{"formula": "GdCl2F", "sg": "C2/c", "xc": "DFT (r2SCAN)", "E_f [eV atom⁻¹]": -3.2}
{"formula": "MgN3O6Rb", "sg": "R3", "case": "in the CsMgN3O6 lattice", "xc": "DFT (PBEsol)", "remark": "without LO-TO splitting", "highest phonon wavenumber at q = 0 (without LO–TO splitting) [cm^-1]": 1387}
{"formula": "Au2GaSnSr", "sg": "Imm2", "xc": "DFT (r2SCAN)", "lowest ω_opt(Γ) (< 0 if imaginary) [cm^-1]": 38.42}
{"formula": "BiInO4", "sg": "Cmmm", "xc": "DFT (r2SCAN)", "absorptive part of the interband relative permittivity at 3 eV": 2.7, "absorptive part of the interband relative permittivity at 5 eV": 2.1}
{"formula": "CuP3Ti2", "sg": "P-4m2", "xc": "SG4", "average DOS within approximately ±0.4 eV of the Fermi level [states/eV per atom]": 0.506}
{"formula": "LaRhIrGa2", "sg": "P4/nmm", "xc": "DFT (r2SCAN)", "distance between the nearest rhodium and gallium atoms [angstrom]": 2.48, "distance between the nearest iridium and gallium atoms [angstrom]": 2.51, "distance between the nearest lanthanum and rhodium atoms [angstrom]": 3.26}
{"formula": "CsS3TmZn", "sg": "Cmcm", "xc": "r²SCAN+rVV10", "remark": "4f levels left out", "theoretical minimum direct band gap [eV]": 3.13}
{"formula": "Br3Gd2N", "sg": "P-1", "case": "T/K = 300", "xc": "r²SCAN+rVV10", "κ_L,a [W m-1 K-1]": 0.72, "lattice thermal conductivity along [010] [W m-1 K-1]": 0.81, "κ_L along c [W m-1 K-1]": 1.1}
{"formula": "F8H2PdRb", "sg": "P-1", "xc": "DFT (r2SCAN)", "net magnetic moment μ [μB/atom]": 0.1}
{"formula": "CdHg3S4", "sg": "P-43m", "xc": "DFT (r2SCAN)", "remark": "doubtful: the gap is so narrow that the bands may be inverted", "m_h* (harmonic average over directions) [m0]": 0.080}
{"formula": "Bi2OSe2", "sg": "P4/nmm", "xc": "r²SCAN + spin-orbit coupling", "remark": "The undoped crystal's own electrons and holes change the coefficient by 10 μV/K or more up to 10¹⁹ per cm³ at 600 K and up to 10²⁰ at 900 K, and the second set's often at heavier doping and lower temperature too. Those values, of which some even have their sign reversed, hang on the gap, and on giving electrons and holes the same relaxation time. r2SCAN usually makes a gap too narrow. HSE06 gives these bands a gap of 0.48 eV", "undoped electrical conductivity over relaxation time at 300 K [×10¹⁸ per Ω m s]": 0.0055, "undoped electrical conductivity over relaxation time at 600 K [×10¹⁸ per Ω m s]": 0.43, "undoped electrical conductivity over relaxation time at 900 K [×10¹⁸ per Ω m s]": 2.2}
{"formula": "Ca2GeP3Rh4", "sg": "P-4m2", "xc": "DFT (r2SCAN)", "distance between the nearest rhodium and phosphorus atoms [angstrom]": 2.32, "distance between the nearest rhodium and germanium atoms [angstrom]": 2.41, "distance between the nearest calcium and rhodium atoms [angstrom]": 3.10}
{"formula": "Hg4MgS5", "sg": "I-4m2", "xc": "hybrid DFT (HSE06)", "theoretical minimum direct band gap [eV]": 0.96, "theoretical band gap with SOC [eV]": 0.93, "theoretical E_g^dir (with SOC) [eV]": 0.93}
{"formula": "Ti3N4 (trititanium tetranitride)", "sg": "R-3m", "xc": "PET-OMAD-S (machine-learned potential)", "bulk modulus B [GPa]": 227, "experiment": "Ti3N4 (I-43d): bulk modulus = 290 GPa (X-ray P-V equation of state in a diamond anvil cell)"}
{"formula": "Ca2NiAu3Ga4", "sg": "P-4m2", "xc": "OFR2", "remark": "doubtful: it includes the strain energy of another functional's geometry", "E_f [eV atom⁻¹]": -0.5}
{"formula": "KB2TaO6", "sg": "R-3", "xc": "DFT (r2SCAN)", "ρ [g/cc]": 4.475, "mean nearest-neighbour distance [angstrom]": 1.574, "unit-cell parameter a [angstrom]": 5.064, "unit cell dimension c [angstrom]": 16.93, "mean bond length between the Ta site and its 6 nearest neighbours [angstrom]": 1.973}